Simulation summary

## Co5Lu12Pd2 in Imm2, orthorhombic
r2SCAN results
density: 10.59 g/cm³
energy above competing phases: 77 meV/atom
cohesive energy: 4.65 eV/atom
states at Fermi level: 0.77 per eV per atom

## InAlAsSb in R3m, neutral Al vacancy, 28-atom cell, from the pure elements
PBE results
remark: doubtful: it includes the strain energy of another functional's geometry
defect formation energy: 0.69 eV

## Ge2InY2 in P4/mbm, tetragonal
r2SCAN results
shear modulus: 34 GPa
Young's modulus: 88 GPa

## cubic strontium titanate
PW91 results
volume: 12.2 Å³/atom
experiment: volume = 11.91 Å³/atom (diffraction)

## rubidium permanganate in Pnma, orthorhombic
r2SCAN results
energy of formation: -1.57 eV/atom

## U2CN in R-3m
PBEsol results
energy to lift an f electron into the empty bands, in the Hubbard-I limit: 3.0 eV

## F2FeO3Th in C2/c, monoclinic
r2SCAN results
density: 6.17 g/cm³
energy above competing phases: 118 meV/atom
cohesive energy: 5.96 eV/atom

## K3NaH4 in R-3m
r2SCAN+rVV10 results
theoretical band gap: 3.82 eV

## CoPSe3 in R-3, rhombohedral, at 4 GPa
r2SCAN results
density of states within about 0.2 eV of the Fermi level: 0.374 states/eV per atom

## LaFe2AsN in Cmcm, (100) surface, 3.8 Å film
PBEsol results
remark: doubtful
mean distance to the nearest neighbour: 2.004 Å
distance between the film's outermost nuclei: 2.456 Å
shortest distance between two atoms: 1.709 Å

## tungsten aluminum boride MAB phase
rev-vdW-DF2 results
volume: 11.6 Å³/atom

## ordered Ta0.5Nb0.5P in Pc, monoclinic, -2% biaxial strain in the (001) plane
PBEsol results
lowest optical phonon at the zone centre (negative if imaginary): 141.6 cm⁻¹

## AsCrKS7Sb in P1, triclinic
PBE results
remark: doubtful: it includes the strain energy of another functional's geometry
energy of mixing from KCrAs2S7 and KCrSb2S7 in the C2 structure: 1.263 meV/atom

## Cd2SeS in P-4m2
Stillinger-Weber (force field) results
volume: 26.2 Å³/atom

## CdF6Hg2Sb in P-31m, trigonal
r2SCAN+rVV10 results
energy of formation: -1.88 eV/atom

## H2In3Ti9 in R-3m, rhombohedral
r2SCAN results
density: 5.96 g/cm³
energy above competing phases: 18 meV/atom
cohesive energy: 4.13 eV/atom
states at Fermi level: 0.88 per eV per atom